{"compound": "LuS2Tl", "space_group": "R-3m", "method": "PBEsol", "shear modulus (Hill average) [GPa]": 31.39, "Young's modulus (Hill average) [GPa]": 78.79, "elastic constant C11 [GPa]": 96.49, "elastic constant C12 [GPa]": 25.98, "elastic constant C13 [GPa]": 34.54}
{"compound": "indium nitride", "system": "at 5 GPa", "method": "PBEsol", "shear modulus (Hill average) [GPa]": 51.86, "Young's modulus (Hill average) [GPa]": 140.3, "elastic constant C11 [GPa]": 235.0, "elastic constant C12 [GPa]": 132.6, "elastic constant C13 [GPa]": 112.9, "elastic constant C33 [GPa]": 241.1, "measured": "InN (P63mc): C11 225 GPa (film, grazing-incidence inelastic x-ray scattering), C13 108 GPa (film, grazing-incidence inelastic x-ray scattering), C33 265 GPa (film, grazing-incidence inelastic x-ray scattering); InN (P63mc) at ambient pressure: C12 104 GPa (298 K)"}
{"compound": "CoGe4Ni2Ru", "space_group": "Pm", "method": "PET-OMat-S (machine-learned potential)", "shear modulus (Hill average) [GPa]": 65.93, "Young's modulus (Hill average) [GPa]": 172.5}
{"compound": "GeO4Sn", "space_group": "I4_1md", "method": "PET-OMAD-S (machine-learned potential)", "shear modulus (Hill average) [GPa]": 92.70, "Young's modulus (Hill average) [GPa]": 240.6, "highest zone-centre vibration of the computed cell [cm⁻¹]": 792.5, "energy of mixing from SnO2 and GeO2 in the P42/mnm structure [meV/atom]": 43.15, "Poisson's ratio (Hill average)": 0.298, "longitudinal speed of sound in a polycrystal [km/s]": 7.017}
{"compound": "TaTiW2", "space_group": "P4mm", "method": "PET-OMat-S (machine-learned potential)", "shear modulus (Hill average) [GPa]": 57.73, "Young's modulus (Hill average) [GPa]": 157.8, "elastic constant C11 [GPa]": 300.1, "elastic constant C12 [GPa]": 162.7, "elastic constant C13 [GPa]": 155.3, "elastic constant C33 [GPa]": 243.4}
{"compound": "BiIn4P3", "space_group": "I-42m", "method": "PBEsol", "shear modulus (Hill average) [GPa]": 25.94, "Young's modulus (Hill average) [GPa]": 67.42, "elastic constant C11 [GPa]": 79.23, "elastic constant C12 [GPa]": 44.33, "elastic constant C13 [GPa]": 44.72, "elastic constant C33 [GPa]": 78.35}
{"compound": "Mo3Ta", "space_group": "Cmmm", "method": "PET-OMAD-S (machine-learned potential)", "shear modulus (Hill average) [GPa]": 82.19, "Young's modulus (Hill average) [GPa]": 221.2, "Poisson's ratio (Hill average)": 0.346, "longitudinal speed of sound in a polycrystal [km/s]": 5.329, "transverse speed of sound in a polycrystal [km/s]": 2.587, "elastic Debye temperature [K]": 344.6}
{"compound": "antifluorite Na2S", "space_group": "Fm-3m", "method": "PBEsol", "shear modulus (Hill average) [GPa]": 18.32, "Young's modulus (Hill average) [GPa]": 45.52, "elastic constant C11 [GPa]": 55.27, "elastic constant C12 [GPa]": 16.56, "elastic constant C44 [GPa]": 17.66, "measured": "C11 81.4 GPa (antifluorite), C12 33.4 GPa (antifluorite), C44 21.3 GPa (antifluorite)"}